First-principles data

Within revTPSS, orthorhombic ferrous sulphate (Pnma) is found to have a m$_{spin}$(Fe) of 3.32 μ_B. When FeSO4 (CrVO4 type, Cmcm) is measured, the ordered moment is 4.1 μB (for Fe). Within r²SCAN0, ferberite (iron(II) tungstate) (P2/c) is found to have a m$_{spin}$(Fe) of 3.46 μ_B. Experiment gives it an ordered moment of 4.75 μB (for Fe, at 30 K, by neutron diffraction, on a powder).